CaLaY$_2$ (R3m) by r2SCAN → volume 36.8 A^3/atom
Cs$_4$Ni$_3$F$_{10}$ (Cmce) by r²SCAN+U → volume 17.9 A^3/atom [measured: volume = 18.05 Å³/atom (293 K, diffraction)]
MgTi$_5$Rh$_6$ (Immm) by r2SCAN → volume 14.7 A^3/atom
CaC$_4$O$_4$ (I4$_1$/amd), uniaxial strain ∥ [100]: -0.8% by r2SCAN → volume 13.5 A^3/atom